Calculated properties

Task: estimate the DFT (PBEsol) result for AlB2-type scandium diboride (ScB2).
Answer: mean linear thermal expansion coefficient at 300 K 5.611 10⁻⁶/K, thermal expansion coefficient across the c axis at 300 K 4.425 10⁻⁶/K, thermal expansion coefficient along the c axis at 300 K 7.985 10⁻⁶/K, mean Grüneisen parameter at 300 K 1.229, heat capacity at constant pressure at 300 K 48.75 J/(mol K) and entropy at 298.15 K 33.06 J/(mol K)
When it is measured, the linear thermal expansion coefficient is 7.1 10⁻⁶/K (293 to 873 K, average over directions) and the linear thermal expansion coefficient is 7.6 10⁻⁶/K (AlB2 type, along c, 293 to 873 K, X-ray diffraction).

Task: estimate the harmonic phonons (r2SCAN+U, with PBEsol+U's Born charges) result for MgMnO2 [R-3m].
Answer: most imaginary phonon (negative, or 0 if there is none) by r2SCAN+U 0 cm⁻¹, top of the phonon spectrum by r2SCAN+U 640 cm⁻¹, mean phonon frequency by r2SCAN+U 329 cm⁻¹, ratio of the lowest phonon gap's upper edge to its lower (1 if there is no gap) by r2SCAN+U 1, zero-point energy by r2SCAN+U 61.2 meV per atom and vibrational entropy at 298 K by r2SCAN+U 72.8 J/(mol K)

Q: What does PBEsol+DMFT give for WMoIrCo [Pmmm]?
A: The electronic heat capacity coefficient γ is 5.936 mJ/(mol K²).

Q: What does r2SCAN meta-GGA give for Hf4ZnGe [P4/mcc]?
A: The energy above hull is 41 meV/atom, the cohesive energy is 5.55 eV/atom, the states at Fermi level is 0.87 per eV per atom, the unenhanced Sommerfeld coefficient is 12.24 mJ/(mol K²), the density is 12.23 g/cm³ and the formation energy with spin-orbit coupling is -0.419 eV/atom.

Q: What does PBEsol+DMFT give for NiGe2SeTe2 [I4/mmm] (cell parameters taken from SnGe2SeTe2)?
A: The electronic heat capacity coefficient γ is 37.434 mJ/(mol K²).

Q: What does r2SCAN+rVV10 give for manganese diselenide (MnSe2) [R-3m]?
A: The energy above hull is 6 meV/atom, the cohesive energy is 3.63 eV/atom, the states at Fermi level is 0.25 per eV per atom, the unenhanced Sommerfeld coefficient is 1.74 mJ/(mol K²) and the density is 5.48 g/cm³.

Q: What does a learned potential, harmonic, at constant volume, without any electrons' part, on a structure that the potential relaxed and DFT didn't give for TiWO5 [P4/n]?
A: The harmonic heat capacity at 298 K by a learned potential is 128.1 J/(mol K).

Task: estimate the r2SCAN meta-GGA result for Y2Au2Si3 [Cmcm].
Answer: energy above hull 61 meV/atom, cohesive energy 4.89 eV/atom, states at Fermi level 0.26 per eV per atom, unenhanced Sommerfeld coefficient 4.20 mJ/(mol K²), density 8.17 g/cm³ and formation energy with spin-orbit coupling -0.748 eV/atom

Task: estimate the PBEsol+DMFT result for NaRuFeP2 [C2].
Answer: electronic heat capacity coefficient γ 9.390 mJ/(mol K²)

Q: What does PET-MAD, harmonic, at constant volume, on a structure that the potential relaxed and DFT didn't give for YCu3Ge2 [P4/nmm]?
A: The harmonic heat capacity at 298 K by a learned potential is 141.6 J/(mol K).

Task: estimate the PBEsol+DMFT result for a (001) film of Hf2CoNi6 (about 12 Å thick (on the ordered crystal's own axes), with Ru for the outermost Ni).
Answer: electronic heat capacity coefficient γ 27.783 mJ/(mol K²)

Q: What does r2SCAN meta-GGA give for Sc4ZnGa3 [R-3m]?
A: The energy above hull is 31 meV/atom, the cohesive energy is 3.86 eV/atom, the states at Fermi level is 0.45 per eV per atom, the unenhanced Sommerfeld coefficient is 8.48 mJ/(mol K²) and the density is 5.09 g/cm³.

Task: estimate the r2SCAN meta-GGA result for Sc2Cr4Ga3C3 [C2/c].
Answer: energy above hull 0.0 meV/atom, cohesive energy 4.87 eV/atom, states at Fermi level 0.34 per eV per atom, unenhanced Sommerfeld coefficient 9.6 mJ/(mol K²) and density 5.97 g/cm³

Q: What does r2SCAN meta-GGA give for Nb2FePt [P4/mmm]?
A: The energy above hull is 146 meV/atom, the cohesive energy is 6.06 eV/atom, the states at Fermi level is 0.66 per eV per atom, the unenhanced Sommerfeld coefficient is 6.20 mJ/(mol K²), the density is 11.74 g/cm³ and the formation energy with spin-orbit coupling is -0.253 eV/atom.

Task: estimate the r2SCAN meta-GGA result for Ba2InSn3 [Cm].
Answer: energy above hull 25 meV/atom, cohesive energy 3.38 eV/atom, states at Fermi level 0.43 per eV per atom, unenhanced Sommerfeld coefficient 6.06 mJ/(mol K²), density 5.77 g/cm³ and formation energy with spin-orbit coupling -0.677 eV/atom

Q: What does r2SCAN meta-GGA give for Ag3PdSc3O8 [C2/m]?
A: The vibrational entropy (50 K) is 40 J/(mol K), the vibrational entropy (100 K) is 105 J/(mol K), the vibrational entropy (200 K) is 230 J/(mol K), the vibrational entropy (298 K) is 336 J/(mol K), the vibrational entropy (600 K) is 566 J/(mol K) and the vibrational entropy (1000 K) is 748 J/(mol K).

Q: What does r2SCAN meta-GGA give for Pt8ZnAl2 [C2/m]?
A: The energy above hull is 80 meV/atom, the cohesive energy is 5.50 eV/atom, the states at Fermi level is 0.62 per eV per atom, the unenhanced Sommerfeld coefficient is 16.2 mJ/(mol K²), the density is 17.08 g/cm³ and the formation energy with spin-orbit coupling is -0.551 eV/atom.

Task: estimate the r2SCAN+rVV10 result for Sr5Al2As6 [Pbam].
Answer: isochoric heat capacity (50 K) 113 J/(mol K), isochoric heat capacity (100 K) 224 J/(mol K), isochoric heat capacity (200 K) 290 J/(mol K), isochoric heat capacity (298 K) 308 J/(mol K), isochoric heat capacity (600 K) 320 J/(mol K) and isochoric heat capacity (1000 K) 322 J/(mol K)

Q: What does PBEsol+DMFT give for dimolybdenum carbide (Mo2C) [P-31m]?
A: The electronic heat capacity coefficient γ is 5.328 mJ/(mol K²).
When Mo2C (Pbcn) is measured, the Sommerfeld coefficient is 5.61 mJ/(mol K²) (at a low temperature, from the heat capacity, on a polycrystal).

Q: What does r2SCAN meta-GGA give for Ba3Ir4Sn16 [I4/mmm]?
A: The energy above hull is 45 meV/atom, the cohesive energy is 4.16 eV/atom, the states at Fermi level is 0.51 per eV per atom, the unenhanced Sommerfeld coefficient is 27.6 mJ/(mol K²), the density is 8.12 g/cm³ and the formation energy with spin-orbit coupling is -0.378 eV/atom.

Task: estimate the r2SCAN meta-GGA result for Ti5MnSb2 [I4/mcm].
Answer: energy above hull 4 meV/atom, cohesive energy 4.41 eV/atom, states at Fermi level 0.93 per eV per atom, unenhanced Sommerfeld coefficient 17.44 mJ/(mol K²), density 6.31 g/cm³ and formation energy with spin-orbit coupling -0.444 eV/atom

Q: What does PET-MAD, anharmonic (SCPH), on a structure that the potential relaxed and DFT didn't give for Ba3ZnON2 [P4/mmm] (temperature: 600)?
A: The vibrational entropy at 600 K by SCPH in a learned potential is 351.4 J/(mol K), the temperature from which it is stable by SCPH in a learned potential is 0.0 K and the anharmonicity σ, without zero-point motion, at 600 K by SCPH in a learned potential is 0.36.

Q: What does r2SCAN+rVV10, harmonic give for BiScSe3 [Pnma]?
A: The ratio of the lowest phonon gap's upper edge to its lower (1 if there is no gap) by r2SCAN is 1, the zero-point energy by r2SCAN is 25.5 meV per atom and the vibrational entropy at 298 K by r2SCAN is 198.0 J/(mol K).

Task: estimate the r2SCAN meta-GGA result for Sr3LaMg8 [R3m].
Answer: energy above hull 11 meV/atom, cohesive energy 2.03 eV/atom, states at Fermi level 0.77 per eV per atom, unenhanced Sommerfeld coefficient 21.7 mJ/(mol K²) and density 2.70 g/cm³